Simulation summary

C on the O site neighboring Sn on the Hf site in monoclinic HfO$_{2}$ in P2$_{1}$/c, No. 14 was studied in HSE (remark: the host may rearrange around C_O–Sn_Hf(+6); C_O–Sn_Hf(+6) may not be converged; the host may rearrange around C_O(+6); C_O(+6) may not be converged), where its E$_{b}$ (energy released on pairing) for Fermi level at the host's own trapped hole's level equals -0.50 eV. Within r²SCAN, tetragonal V$_{2}$OSe$_{2}$ in I4/mmm, No. 139 is found to have a modulus of rigidity (G) of 28 GPa and a Young modulus of 66 GPa. glassy Te-Sb-Ge (37 at.% Sb and 23 at.% Ge, balance Te) was studied in r²SCAN+rVV10 (remark: a learned potential made the glass; this method failed its lab check; its conductivities tend to be low), where its κ$_{AF}$ at 600 K equals 0.162 W/mK. Within r²SCAN, pyrochlore Y$_{2}$Ti$_{2}$O$_{7}$ is found to have a modulus of rigidity (G) of 111 GPa, a Young modulus of 281 GPa, a lateral contraction ratio ν of 0.27, a ρ$_{calc}$ of 4.98 g/cc, a bulk modulus B of 204 GPa and a universal anisotropy factor A$_{U}$ of 0.02. Measurements on it find a density of 5030 kg/m³ and a bulk modulus of 170.7 GPa (single crystal, resonant ultrasound spectroscopy). Within r²SCAN, orthorhombic Sc$_{2}$Fe$_{3}$Ge$_{4}$ in Fmmm, No. 69 is found to have a bulk modulus K of 104 GPa. Within r²SCAN, tetragonal Mn$_{5}$Sb$_{4}$ in I4/m, No. 87 is found to have a magnetic moment per atom of 1.2 μ_B/atom. Within r²SCAN, the (100) facet of tetragonal Ta$_{13}$Nb$_{2}$ in P4$_{2}$/mnm, No. 136 is found to have a surface energy of 2.8 J m⁻². orthorhombic Y$_{3}$RhIr$_{2}$InSn$_{2}$ in Amm2, No. 38 was studied in r²SCAN, where its Rh–Sn nearest-neighbor distance equals 2.72 angstrom, its Rh–In nearest-neighbor distance equals 2.78 angstrom, its Ir–Sn nearest-neighbor distance equals 2.82 angstrom and its Y–Ir nearest-neighbor distance equals 2.96 angstrom.